With HSE06, we obtain for a bismuth-on-magnesium substitution in Rb3MgH5 (I4/mcm, #140) (1 in every 4 substituted) a theoretical width of the largest electronic gap close to EF of 1.442 eV, a theoretical E_LUMO − E_HOMO of 1.442 eV, a total spin magnetic moment of the cell of 1 μB and a maximum local spin moment of 0.246 μB. Calculations on a silver-on-sulfur substitution (site 2 of 3) in HfS3 (P21/m, #11) (1 in every 24 substituted) with LDA+U yield a theoretical width of the largest electronic gap close to EF of 0.665 eV and a theoretical E_LUMO − E_HOMO of 0.000 eV. Experiment gives undoped HfS3 (ZrSe3 type, P21/m) an optical gap of 2.8 eV (optical absorption). With HSE06, we obtain for a neutral Ba vacancy in BaSb2P (C2/m) (32-atom cell) a theoretical width of the largest electronic gap close to EF of 0.246 eV and a theoretical E_LUMO − E_HOMO of 0.000 eV. Calculations on the neutral lanthanum vacancy (site 2 of 4) in H-type La2Si2O7 (44-atom host supercell) with DD-r2SCANH yield a theoretical width of the largest electronic gap close to EF of 4.220 eV, a theoretical E_LUMO − E_HOMO of 2.920 eV, a total spin magnetic moment of the cell of 3 μB and a maximum local spin moment of 0.701 μB. With sX-LDA, we obtain for chalcopyrite CuInSe2 (I-42d, #122) a theoretical width of the largest electronic gap close to EF of 0.897 eV and a theoretical E_LUMO − E_HOMO of 0.897 eV. Experimentally, it has a band gap of 1.0 eV. With r2SCAN, we obtain for neutral indium on the sodium site (site 3 of 3) in Na3InCl6 (R3, #146) (30-atom host supercell) a theoretical width of the largest electronic gap close to EF of 2.612 eV and a theoretical E_LUMO − E_HOMO of 2.612 eV. With r2SCAN+rVV10, we obtain for magnesium on a lattice site in trigonal Se (P3121, #152) (with 5.56% magnesium) a theoretical width of the largest electronic gap close to EF of 0.624 eV and a theoretical E_LUMO − E_HOMO of 0.624 eV. As measured, undoped Se (gray, helical chains, P3121) has a band gap of 1.84 eV. With HSE06, we obtain for CuCrO2 (Cmcm, #63) a theoretical width of the largest electronic gap close to EF of 3.252 eV, a theoretical E_LUMO − E_HOMO of 3.252 eV and a maximum local spin moment of 2.577 μB. Experiment gives CuCrO2 (R-3m) an ordered moment of 2.8 μB (single crystal, for Cr, 5 K, neutron diffraction). Experiment gives CuCrO2 (R-3m) a band gap of 3.2 eV. Calculations on the neutral selenium vacancy (site 5 of 6) in InGa7Te2Se6 (P1, #1) (32-atom host supercell) with MS1 yield a theoretical width of the largest electronic gap close to EF of 0.662 eV and a theoretical E_LUMO − E_HOMO of 0.662 eV. With PBEsol, we obtain for a strontium-on-zirconium substitution in m-ZrO2 (1 in every 8 substituted) a theoretical width of the largest electronic gap close to EF of 3.485 eV and a theoretical E_LUMO − E_HOMO of 0.043 eV. Measurements on undoped ZrO2 (P21/c) find a band gap of 5.5 eV. Calculations on In5Ga3N8 (Pm, #6) with HSE06 yield a theoretical width of the largest electronic gap close to EF of 1.302 eV and a theoretical E_LUMO − E_HOMO of 1.302 eV. Calculations on stannite Cu2ZnSnS4 with LC-ωPBE yield a theoretical width of the largest electronic gap close to EF of 6.320 eV and a theoretical E_LUMO − E_HOMO of 6.320 eV. With HSE06, we obtain for an yttrium-on-zinc substitution (site 4 of 5) in CdZn5O6 (Pm, #6) (1 in every 10 substituted) a theoretical width of the largest electronic gap close to EF of 1.768 eV and a theoretical E_LUMO − E_HOMO of 0.000 eV. With PBEsol, we obtain for a sulfur-on-oxygen substitution (site 1 of 4) in CaGa4O7 (C2/c, #15) (1 in every 14 substituted) a theoretical width of the largest electronic gap close to EF of 1.802 eV and a theoretical E_LUMO − E_HOMO of 1.802 eV. With HSE06, we obtain for a fluorine-on-oxygen substitution (next to 2 Zr) in Gd2Zr2O7 pyrochlore (1 in every 28 substituted) a theoretical width of the largest electronic gap close to EF of 2.892 eV, a theoretical E_LUMO − E_HOMO of 1.403 eV, a total spin magnetic moment of the cell of 55 μB and a maximum local spin moment of 6.934 μB. With HSE06, we obtain for an indium-on-tin substitution in SrAg2SnS3Se (P1, #1) (1 in every 4 substituted) a theoretical width of the largest electronic gap close to EF of 0.895 eV and a theoretical E_LUMO − E_HOMO of 0.000 eV. Calculations on neutral indium on the gallium site in In2Ga2S3Se3 (C2, #5) (30-atom host supercell) with HSE06 yield a theoretical width of the largest electronic gap close to EF of 0.610 eV and a theoretical E_LUMO − E_HOMO of 0.610 eV. With MN12-SX, we obtain for an aluminum-on-scandium substitution in wolframite-type ScTaO4 (1 in every 4 substituted) a theoretical width of the largest electronic gap close to EF of 5.870 eV and a theoretical E_LUMO − E_HOMO of 5.870 eV. With PBEsol, we obtain for Ca substituting for Zn in LiNbO3-type ZnTiO3 (R3c) (1 in 8) a theoretical width of the largest electronic gap close to EF of 2.890 eV and a theoretical E_LUMO − E_HOMO of 2.890 eV. As measured, undoped ZnTiO3 (R-3) has a band gap of 3.06 eV. With DD-PBE0, we obtain for a neutral F vacancy in AuAgF6 (P312) (24-atom cell) a theoretical width of the largest electronic gap close to EF of 1.066 eV, a theoretical E_LUMO − E_HOMO of 1.066 eV, a total spin magnetic moment of the cell of 1 μB and a maximum local spin moment of 0.484 μB. With HSE06@PBE, we obtain for a nitrogen-on-oxygen substitution (site 1 of 6) in Zr3HfO8 (Pmm2, #25) (with 6.25% nitrogen) a theoretical width of the largest electronic gap close to EF of 2.856 eV, a theoretical E_LUMO − E_HOMO of 2.856 eV, a total spin magnetic moment of the cell of 1 μB and a maximum local spin moment of 0.268 μB. Calculations on neutral strontium on the lead site in Sr4PbO5 (I4, #79) (40-atom host supercell) with HSE12 yield a theoretical width of the largest electronic gap close to EF of 4.037 eV and a theoretical E_LUMO − E_HOMO of 4.037 eV. Calculations on a neutral Al-on-In antisite (site 2 of 2) in In3AlP2Sb2 (Amm2) (32-atom cell) with HSE06 yield a theoretical width of the largest electronic gap close to EF of 0.687 eV and a theoretical E_LUMO − E_HOMO of 0.687 eV. With HSE06, we obtain for Sr2SbBr (R-3m, #166) a theoretical width of the largest electronic gap close to EF of 1.620 eV and a theoretical E_LUMO − E_HOMO of 1.620 eV. With r2SCAN, we obtain for Al6AsSb5 (Pmm2) a theoretical width of the largest electronic gap close to EF of 1.194 eV and a theoretical E_LUMO − E_HOMO of 1.194 eV. With HSE06, we obtain for a neutral Ag-on-Na antisite (site 1 of 2) in Na2ScAgF6 (R3) (30-atom cell) a theoretical width of the largest electronic gap close to EF of 4.603 eV and a theoretical E_LUMO − E_HOMO of 4.603 eV. With B1WC, we obtain for ZnTe (F-43m, #216) a theoretical width of the largest electronic gap close to EF of 2.175 eV and a theoretical E_LUMO − E_HOMO of 2.175 eV. Measurements on it find a band gap of 2.39 eV (2 K). Calculations on the neutral iodine vacancy (site 4 of 4) in TlAlI4 (P21/c, #14) (24-atom host supercell) with HSE06 yield a theoretical width of the largest electronic gap close to EF of 1.599 eV, a theoretical E_LUMO − E_HOMO of 1.599 eV, a total spin magnetic moment of the cell of 1 μB and a maximum local spin moment of 0.236 μB. Calculations on a tin-on-germanium substitution in CuInGeO4 (Cc, #9) (1 in every 4 substituted) with HSE06 yield a theoretical width of the largest electronic gap close to EF of 0.921 eV and a theoretical E_LUMO − E_HOMO of 0.921 eV. With WC, we obtain for a rhodium-on-tungsten substitution in tetragonal CaWO4 (with 25% rhodium) a theoretical width of the largest electronic gap close to EF of 1.089 eV and a theoretical E_LUMO − E_HOMO of 0.166 eV. Calculations on an arsenic-on-antimony substitution in InAlPSb (P2221, #17) (with 12.5% arsenic) with evGW0@r2SCAN (remark: doubtful: differences from other cells or methods may come from unequal k-meshes, smearings or other settings) yield a theoretical width of the largest electronic gap close to EF of 0.851 eV and a theoretical E_LUMO − E_HOMO of 0.851 eV. With PBEsol0, we obtain for MgTa2O6 (P42/mnm) a theoretical width of the largest electronic gap close to EF of 5.225 eV and a theoretical E_LUMO − E_HOMO of 5.225 eV. In experiments on it, the optical gap is 4.28 eV (at an unstated temperature, from the absorption edge in transmission, on a single crystal).